First-principles data

formula  space group  system  lab value  method  remark  result
CaGa₂P₂  P6₃/mmc, no. 194  -  -  r2SCAN+rVV10  -  average volume per atom 21 Å3/atom
C₇H₅Cl₂N₃  P-1, no. 2  -  volume 12.05 Å³/atom (100 K, diffraction)  r2SCAN+rVV10  -  average volume per atom 12 Å3/atom
AgCuHgGeS₄  I-4, no. 82  Hg_Ag, at the allowed chemical potentials that minimize its formation energy  -  r2SCAN with HSE06 band edges  -  defect formation energy with EF halfway between the VBM and CBM -0.03 eV
chalcopyrite CuAlTe₂(001)/chalcopyrite MgGeAs₂(001), coincidence cell 2  -  -  -  r2SCAN+rVV10  not checked against measurements  valence band discontinuity ΔEv (positive if higher in the film) 0.70 eV; conduction band discontinuity ΔEc (positive if higher in the film) 1.05 eV